At the r2SCAN level, BaZnBe2(BO3)2F2 in P-3 shows an ε(0) of 8.9. According to HSE06, SrAl2O4 in Pnma has a cell volume per atom of 10.1 A^3/atom. Measurements on SrAl2O4 (P21) find a volume of 13.71 Å³/atom (diffraction). At the r2SCAN level, Ru2GaGe in P4/mmm shows a hyperbolic spectral bandwidth Δ(ħω) of 0.00 eV and an average interband ε₂ between 800 and 2500 nm of 4.6. At the r2SCAN level, melilite-type Sr2ZnGe2O7 shows a cell volume per atom of 14.8 A^3/atom. In experiments on it, the volume is 14.84 Å³/atom (diffraction). According to r2SCAN+rVV10, Fe substituting for Ru in NaBa3RuO6 in R-3c (1 in 4) (remark: not the ground state) has a substitutional energy of 0.03 eV. According to r2SCAN+rVV10, CdIn4P4Se in R3m has a hole effective mass in the ab plane of 0.48 m₀ and a hole effective mass along the c axis of 6.4 m₀. At the G0W0@r2SCAN level, Ta3Nb3O10F8 in Cm (start: r²SCAN) shows a G_0W_0(r²SCAN) QP spectral weight Z at the Fermi energy of 0.53, a reduction in band dispersion at EF by G₀W₀ corrections to r²SCAN of 4 % and an occupied bandwidth from G₀W₀ on top of r²SCAN of 0.42 eV. According to r2SCAN, Y2PtAu in Amm2 has a perceptual lightness L* of 73, a color coordinate a* of 9, a b* (CIELAB color) of 3 and a chroma C* of 9.